First-principles data

B3PW91 predicts that beta-cristobalite-type GeO$_{2}$ (space group I$\bar{4}$2d) has a calculated smallest direct gap of 6.193 eV. Measurements on GeO2 (rutile, P42/mnm) find a band gap of 4.68 eV (10 K, optical absorption).
rev-vdW-DF2 gives wurtzite CdSe (+4.5% shear strain between [0001] and [11-20]) a calculated smallest direct gap of 0.388 eV. Experiment gives CdSe (P63mc) a band gap of 1.75 eV (n-type).
mBEEF predicts that hexagonal delafossite ScCuO$_{2}$ (at 7.5 GPa) has a calculated smallest direct gap of 2.689 eV. Measurements on ScCuO2 (3-layer polytype, R-3m) at ambient pressure find an optical gap of 3.88 eV (powder, UV-vis absorption spectra).
HSE06 hybrid DFT gives Sr2ZnTe2F2 (space group P-4m2) (+1.2% biaxial strain in the (100) plane) a calculated smallest direct gap of 2.526 eV.